DFT results

Formula	Space group	System	Theory	Remark	Result	experiment
RuPS	#14	O(S) defect	r2SCAN with HSE06 band edges	further charges may be stable	unpaired electrons (charge 0) 0.00; unpaired electrons (charge -1) 1; unpaired electrons (charge -2) 0.00	-
TlUF6	#148	-	DFT (r2SCAN)	-	volume 16.9 Å³ per atom	-
Pd3Bi	#59	-	DFT (r2SCAN)	-	mean interband ε2 from 800 to 2500 nm 42	-
Li4Mn3Fe3Sb2O16	#1	-	r2SCAN+U	-	formation energy -1.95 eV per atom	-
P4/mmm FePd(101) on P42/n Ag4SiO4(110)	-	-	r2SCAN+rVV10	this method failed a lab check: work of separation	work of separation 2.22 J/m²	-
Te2As2S	-	Nb(Te) defect (site 1 of 2) in a sheet, 1/12 substitution	DFT (PBEsol)	-	work function 4.82 eV	-
Sr2ZnP2	#72	Li(Sr) defect	hybrid DFT (HSE06)	-	transition level above valence band (0/-1) 0.02 eV; transition level below conduction band (0/-1) 1.38 eV	-
AgBi2S3Cl	#11	-	DFT (r2SCAN)	-	mean on site force constant (Ag) 23 N/m; mean on site force constant (Bi) 98 N/m; mean on site force constant (S) 87 N/m; mean on site force constant (Cl) 38 N/m	-
Ti2IrAl3	#194	-	DFT (r2SCAN)	-	site moments (Ti) 0.91 μB; site moments (Ir) 0.09 μB	-
(11-20) MgPb4S2Se3 surface	#160	thickness t = 8.3 Å	hybrid DFT (HSE06)	doubtful: the cells may differ in a second way, such as a distortion that only some of them made, so their differences needn't come from the stated change	surface electron affinity 3.00 eV	-
GeS	#63	-	r2SCAN+rVV10	-	hole mass (along a) 0.099 m_e; hole mass (along c) 0.13 m_e; hole mass (along b) 0.54 m_e	GeS (orthorhombic layered, Pnma): hole mass 2.44 m_e (along c, 77 K, ARPES)
Sc2(CN2)3	#167	V(N) defect, reservoirs: phases into which the host would decompose	r2SCAN with HSE06 band edges	further charges may be stable	formation energy with Fermi level in mid gap 1.94 eV	-
C10H12O4N2	P-1	-	r2SCAN+rVV10	-	formation energy -0.39 eV per atom	-
BaPdF4	I4/mcm	(112) surface, ending in F over 2 F	DFT (r2SCAN)	-	outer atoms move out from slab middle (F) -0.18 Å	-
Ti2Al3	#83	-	DFT (r2SCAN)	-	states at the Fermi level per eV per atom of its element (Ti 3d) 1.11; states at the Fermi level per eV per atom of its element (Al 3p) 0.17	-
La3ZnN	#127	-	r2SCAN+rVV10	-	interband ε2 (0.5 eV) 43; interband ε2 (0.75 eV) 37; interband ε2 (1 eV) 27; interband ε2 (1.25 eV) 23; interband ε2 (1.5 eV) 20; interband ε2 (2 eV) 16	-
Zr3Pd4P4	#71	-	DFT (r2SCAN)	-	mean interband ε2 from 800 to 2500 nm 34	-
HfTaTi2N4	I4/mmm	-	DFT (PBEsol)	-	density 10.41 g/cm³; mean distance to the nearest neighbour 2.160 Å; lattice constant a 4.340 Å; lattice constant c 8.655 Å; mean distance from the Ta site to its 6 nearest neighbours 2.164 Å	-
hexagonal Ti(10-11) on top of hexagonal Ru(10-10)	-	-	r2SCAN+rVV10	-	work of separation 6.09 J/m²; shortest distance across 2.42 Å; contact potential -0.671 eV	-
Y4Ni3Zn	Pmm2	-	DFT (r2SCAN)	-	resistivity times mean free path along worst axis 44.5 ×10⁻¹⁶ Ω m²	-
Pb2ZrO5	#19	-	r2SCAN+rVV10	-	net magnetic moment 0.00 μB per atom	-
PtSc7Br12	R-3	-	r2SCAN+rVV10	-	electrons per atom (filled shells, Pt 5d) 8.7; band centre from the valence band top (filled shells, Pt 5d) -4.40 eV; electrons per atom (filled shells, Sc 3d) 1.7; band centre from the valence band top (filled shells, Sc 3d) -2.98 eV; electrons per atom (filled shells, Br 4p) 5.4; band centre from the valence band top (filled shells, Br 4p) -5.23 eV	-
MnCu7	#225	dilute limit of Se doping	DFT (r2SCAN)	it replaces Mn; with a chemical potential of -0.18 eV for the replaced atom	heat of solution from its element 0.17 eV	-
W2C	P-31m	at 600 K	DFT (r2SCAN)	-	median free path (heat carriers) 18 nm; median speed (heat carriers) 1.9 km/s; median lifetime (heat carriers) 12 ps	-
trigonal GeO2(10-10) on top of cubic Ag(111)	-	-	r2SCAN+rVV10	this method missed its lab check	electronic permittivity of the film along the normal 2.98	-
LiI	#194	-	PBEsol+D3(BJ)	-	theoretical smallest direct gap 4.428 eV	LiI (rock salt, Fm-3m): band gap 6.1 eV (mostly low-temperature values)
VPd8Cu2	#12	-	r2SCAN + SOC	-	magnetic anisotropy constant 0.12 MJ/m³; spin magnetisation 0.07 T	-
Gd2Ge2O7	#1	-	DFT (r2SCAN)	-	shear modulus 43.1 GPa; Young's modulus 116 GPa; Poisson ratio 0.35; density 6.61 g/cm³; hydrostatic bulk modulus 124 GPa; universal anisotropy index 1.4	Gd2Ge2O7 (phase not stated): density 6.7 g/cm³
(001) TmAu2 surface	#139	thickness t = 9.0 Å	PBEsol+SOC	-	density of states within about 0.2 eV of the Fermi level 3.157 states/eV per atom; largest spin moment on one atom 1.170 μB; largest orbital moment on one atom, in size 2.181 μB	-
Ba4HfAs4	#137	evaluated at temperature T = 600 K	r2SCAN+rVV10	-	lattice thermal conductivity (a) 0.70 W/(m K); lattice thermal conductivity (b) 0.70 W/(m K); lattice thermal conductivity (c) 0.70 W/(m K)	-
Fe2Ni5Ga	Cmmm	(221) surface	DFT (r2SCAN)	-	surface energy 1.88 J/m²	-
Rb3Pm(BO3)2	#164	-	DFT (r2SCAN)	-	nearest neighbours (B–O) 1.39 Å; nearest neighbours (Pm–O) 2.36 Å; nearest neighbours (Rb–O) 2.88 Å	-